{"compound": "hexagonal WC", "space_group": "P-6m2", "system": "+1% biaxial strain in the (0001) plane", "experiment": "unstrained WC (P-6m2): volume 10.38 Å³/atom (300 K, diffraction)", "method": "SevenNet-0 (machine-learned potential)", "volume per atom [Å^3/atom]": 10.7}
{"compound": "PbSn2SeS2", "space_group": "I4/mmm, tetragonal", "method": "r²SCAN+rVV10", "volume per atom [Å^3/atom]": 25.9}
{"compound": "LuO(OH) (lutetium oxyhydroxide)", "space_group": "Pnma, orthorhombic", "method": "r²SCANh", "volume per atom [Å^3/atom]": 10.3}
{"compound": "BrCl6", "space_group": "P622, hexagonal", "method": "r²SCAN+rVV10", "volume per atom [Å^3/atom]": 34.2}
{"compound": "BaSiF6 (barium fluorosilicate)", "space_group": "R-3, rhombohedral", "experiment": "BaSiF6 (R-3m): volume 13.08 Å³/atom (diffraction)", "method": "r²SCAN+rVV10", "volume per atom [Å^3/atom]": 12.6}
{"compound": "B2NP", "space_group": "Amm2, orthorhombic", "system": "uniaxial strain ε = -1.5% along [100]", "method": "LDA", "volume per atom [Å^3/atom]": 10.2}
{"compound": "B4 zinc oxide", "experiment": "volume 11.90 Å³/atom (293 K, diffraction)", "method": "PET-OMat-S+D3(BJ) (machine-learned potential)", "volume per atom [Å^3/atom]": 12.1}
{"compound": "Ba2Mg4BiAs3", "space_group": "Cm, monoclinic", "method": "PET-OMAD-S (machine-learned potential)", "volume per atom [Å^3/atom]": 28.2}
{"compound": "Cs2AgCuTe4", "space_group": "I-4m2, tetragonal", "method": "r2SCAN", "volume per atom [Å^3/atom]": 35.2}
{"compound": "LiB3O5 (lithium triborate)", "space_group": "Pna21, orthorhombic", "method": "HSE06", "volume per atom [Å^3/atom]": 7.3}
{"compound": "MgF2 (magnesium fluoride)", "space_group": "I4/m, tetragonal", "experiment": "MgF2 (P42/mnm): volume 10.73 Å³/atom (diffraction)", "method": "r2SCAN", "volume per atom [Å^3/atom]": 13.4}
{"compound": "Tb3Hf2B10", "space_group": "P6/mmm, hexagonal", "method": "PBE", "volume per atom [Å^3/atom]": 11.3}